DFT results

- Hg3Mg4F12 (space group R3, rhombohedral): r²SCAN+rVV10 volume 15.2 Å³/atom
- TaSbO5 (space group Amm2, orthorhombic), ε_[010] = -0.8%, uniaxial: DFT (PBEsol) volume 13.8 Å³/atom
- NaK7S4 (space group P-43m, cubic): DFT-LDA volume 29.6 Å³/atom
- Pb6HgCa (space group Fm-3m, cubic): r2SCAN meta-GGA volume 29.7 Å³/atom
- Bi2SeS2 (space group R3m, rhombohedral): r²SCAN+D4 volume 27.6 Å³/atom
- RbN3 (space group R-3m, rhombohedral): DFT (PBEsol) volume 23.1 Å³/atom
- KAlO2 (space group Pbca): r2SCAN meta-GGA volume 14.2 Å³/atom; vs lab value: volume = 14.35 Å³/atom (300 K, diffraction)
- BiOAt (space group R-3m): r²SCAN+rVV10 volume 26.4 Å³/atom
- wolframite-type ScTaO4 (space group P2/c): DFT (PBEsol) volume 11.5 Å³/atom
- Be3NiNb2 (space group P63/mmc, hexagonal): r2SCAN meta-GGA volume 11.8 Å³/atom
- ThYP2 (space group Pmmn, orthorhombic): r2SCAN meta-GGA volume 24.1 Å³/atom
- cubic Na2S, (001) in-plane biaxial strain of +1%: DFT (PBEsol) volume 23.2 Å³/atom; vs lab value: unstrained Na2S (Fm-3m): volume = 23.39 Å³/atom (diffraction)
- Ba2BiTaO6 (space group P4/mmm): r2SCAN meta-GGA volume 15.8 Å³/atom
- CuF3 (space group R-3c, rhombohedral): DFT (PBE) volume 12.2 Å³/atom
- Ag, (001) in-plane biaxial strain of -2%: WC volume 16.8 Å³/atom; vs lab value: unstrained Ag (Fm-3m): volume = 17.06 Å³/atom (diffraction)
- OsOBr (space group Pmmn): r²SCAN+D3 volume 17.9 Å³/atom